Q: What does PBEsol+SOC give for BaMnAs2O8 in #12 (remark: not the ground state)?
A: The magnetic moment is 0.25 μ_B/atom.

Task: estimate the MACE-MPA-0 (machine-learned potential) result for W5Ta4 in C2/m (on the lattice of W5Mo4) (remark: without LO-TO splitting).
Answer: highest optical phonon frequency at Γ 227 cm-1

Task: estimate the r²SCAN result for ScAuZn11 in #12.
Answer: reflectivity at 450 nm 64 %, reflectivity at 550 nm 58 %, reflectivity at 633 nm 62 % and reflectivity at 650 nm 63 %

Task: estimate the r²SCAN result for ScZrIn in #194.
Answer: Vzz(Sc) 1.99 ×10²¹ V/m², asymmetry parameter η of the Sc EFG tensor 0.00, absolute value of eQV_zz/h at the scandium nucleus 10.6 MHz, highest nuclear quadrupole resonance frequency of scandium 2.27 MHz, Vzz(Zr) -2.96 ×10²¹ V/m² and asymmetry parameter η of the Zr EFG tensor 0.38

Q: What does r2SCAN + SOC give for electrons in Ca3C3Se in P-6m2?
A: The Seebeck coefficient at 300 K and a carrier concentration of 1e+18 cm⁻³ is -675 μV K⁻¹, the Seebeck coefficient at 300 K and a carrier concentration of 1e+19 cm⁻³ is -477 μV K⁻¹, the Seebeck coefficient at 300 K and a carrier concentration of 1e+20 cm⁻³ is -282 μV K⁻¹ and the Seebeck coefficient at 300 K and a carrier concentration of 1e+21 cm⁻³ is -108 μV K⁻¹.

Task: estimate the SG4 result for B19 NbPt (shear strain of +3.6% between the [010] and [001] directions).
Answer: electronic DOS in a window of about ±0.2 eV centered on the Fermi energy 0.845 states/eV per atom, ⟨vF⟩ 4.030 10⁵ m/s, strain energy per atom 5.230 meV per atom and shear stress 2.908 GPa

Task: estimate the r2SCAN+rVV10 result for a Ti3SiC2(0001)/Ti(0001) junction.
Answer: ideal work of separation (W_sep) 6.25 J/m^2, shortest nearest-neighbour distance across the interface 2.68 Å and ΔΦ (Ti3SiC2 relative to Ti) 0.744 eV

Q: What does a photodiode's simulation (drift-diffusion, with HSE06's gap and AMSET on r2SCAN's bands) give for stibnite-type BiSbSe3?
A: The photodetector bandwidth is 5.08 GHz, the efficiency-bandwidth product is 5.08 GHz, the saturation photocurrent density is 2806.2 A/cm² and the QE at 470 nm is 100 %.

Q: What does r²SCAN give for K2BeS2 in Ibam?
A: The average K Bader charge is 0.80 e, the average Be Bader charge is 1.67 e and the average S Bader charge is -1.64 e.

Task: estimate the r²SCAN result for CeHf7O16 in #2.
Answer: Fröhlich polaron constant α of conduction electrons 16.5 and average ħω_LO 77 meV

Q: What does r2SCAN with HSE06 band edges give for a Zn-site vacancy (V(Zn)) in ZnGaAsS in #160 (at the chemical potential limit most favorable to the defect) (remark: further charges may be stable)?
A: The formation energy at the VBM for charge state -1 is 1.79 eV and the formation energy at the VBM for charge state -2 is 2.47 eV.

Task: estimate the HSE06 result for the Mg-vacancy pair (Mg(Ti)–V(O)) in rutile (titania) (remark: sensitive to the host's soft mode; the host may rearrange around Mg_Ti–v_O(+2)).
Answer: pair binding energy for (Mg(Ti)-V(O))^•• from Mg(Ti)^× + V(O)^•• (isolated defects minus complex) 0.63 eV

Task: estimate the PBEsol+SOC result for L10 CoPt in #123 (parallel spins).
Answer: magnetic moment 1.07 μ_B/atom
Experiment gives CoPt (P4/mmm) a net moment of 1.2 μB/atom.

Q: What does revPBE give for lead metasilicate in #13?
A: The formation enthalpy is -2.04 eV per atom.
Experiment gives PbSiO3 (P2/c) a formation enthalpy of -273.83 kcal/mol (alamosite).

Q: What does r2SCAN+rVV10 give for C30H36S4 in #2?
A: The hole effective mass at 19° from the a* axis is 0.94 mₑ, the mh* (12° from b) is 1.7 mₑ and the mh* (⊥ ab plane) is 31 mₑ.

Q: What does HISS give for Rb2LaScS4 in #164?
A: The calculated minimum direct band gap is 3.894 eV.

Q: What does HSEsol give for ZnTa2O6 in R3 (remark: without LO-TO splitting)?
A: The highest optical phonon frequency at Γ is 967 cm-1.

Task: estimate the r²SCAN result for Rb2NpO2F4 in #12.
Answer: electron DOS effective mass 17 mₑ, conduction band effective density of states Nc at 300 K 1.7e+21 cm^-3, separation between the lowest conduction band and the next one of the same spin 0.08 eV, opposite-spin CB edge relative to the overall CB minimum 0.22 eV, valence band DOS mass 26 mₑ and effective valence band density of states (300 K) 3.4e+21 cm^-3

Task: estimate the r²SCAN result for LaYIr2P2O2 in P4mm.
Answer: interband part of Im ε(ω) at a photon energy of 3 eV 8.2 and interband part of Im ε(ω) at a photon energy of 5 eV 5.6

Task: estimate the r²SCAN result for Zr4FeAu in P4/mcc.
Answer: largest on-site spin moment (sphere-integrated) 1.28 Bohr magnetons

Q: What does HSE06 + SOC give for mobile holes (h⁺) in Ba(AsF6)F in #2?
A: The Seebeck coefficient at 600 K and a carrier concentration of 1e+18 cm⁻³ is 735 μV K⁻¹, the Seebeck coefficient at 600 K and a carrier concentration of 1e+19 cm⁻³ is 536 μV K⁻¹, the Seebeck coefficient at 600 K and a carrier concentration of 1e+20 cm⁻³ is 336 μV K⁻¹ and the Seebeck coefficient at 600 K and a carrier concentration of 1e+21 cm⁻³ is 124 μV K⁻¹.

Task: estimate the PET-MAD-S 1.6 (machine-learned potential) result for HfSnO4 in #65 (-0.75% isotropic strain within the (100) plane).
Answer: volume 12.2 A^3/atom

Task: estimate the DD-RSH-CAM result for an O-site vacancy (V(O)) in powellite (calcium molybdate) (remark: further charges may be stable).
Answer: 0–0 transition energy for electron capture starting from charge state +2 3.51 eV, Franck–Condon shift for electron capture at charge +2 1.46 eV, average phonon energy for electron capture in charge state +2 74 meV, HR factor S, lower limit (e⁻ capture, charge state +2) 19.8, classical NMP barrier (e⁻ capture, initial charge state +2) 0.73 eV and luminescence band maximum for radiative capture of an electron by the defect with charge +2 2.06 eV

Q: What does r2SCAN+rVV10 give for SrZn2As2 in #164?
A: The formation enthalpy is -0.81 eV per atom.